{"formula": "chromium diarsenide", "sg": "C2/m", "case": "+3% uniaxial strain parallel to [001]", "xc": "HSEsol", "volume [Å^3/atom]": 14.5}
{"formula": "tantalum heminitride", "sg": "P-31m", "xc": "r2SCAN", "formation energy per atom [eV per atom]": -1.03, "lab value": "formation enthalpy = -270.7 kJ/mol, or -0.9352 eV/atom (298.15 K, combustion bomb calorimetry)"}
{"formula": "BiGaCl6", "sg": "R-3", "xc": "PBEsol", "elastic constant C33 [GPa]": 56.47, "elastic constant C44 [GPa]": 26.09, "Hill-averaged Poisson ratio": 0.237, "longitudinal wave velocity of the polycrystalline aggregate [km/s]": 3.488, "aggregate shear-wave velocity VS [km/s]": 2.048, "Debye characteristic temperature from elastic data [K]": 232.7}
{"formula": "LiTaOsSi", "sg": "F-43m", "xc": "HSE06", "computed Eg (direct) [eV]": 2.32, "computed fundamental gap including spin–orbit effects [eV]": 0.97, "computed smallest same-k valence-to-conduction gap with SOC [eV]": 2.08}
{"formula": "Mn2Fe2Ni2Pd", "sg": "Imm2", "xc": "PBEsol", "remark": "doubtful", "avg. distance from Ni to its 11 NNs [Å]": 2.512}
{"formula": "Cs3Tl3VBr8", "sg": "R-3m", "xc": "r²SCAN+U+rVV10", "formation energy per atom [eV per atom]": -1.38}
{"formula": "Cu4Au4Sn", "sg": "I4/m", "xc": "r2SCAN", "shear modulus [GPa]": 16.2, "elastic modulus (E) [GPa]": 46.5, "Poisson ratio": 0.44, "crystal density [g/cm³]": 13.6, "hydrostatic bulk modulus [GPa]": 120, "universal anisotropy": 1.5}
{"formula": "NbS2Cl2", "sg": "C2/m", "case": "using the r2SCAN-rVV10 relaxed structure", "xc": "DD-r²SCANH with spin-orbit coupling", "computed band-gap energy [eV]": 2.94, "lab value": "band gap = 1.89 eV (single crystal, 298 K, indirect, optical absorption)"}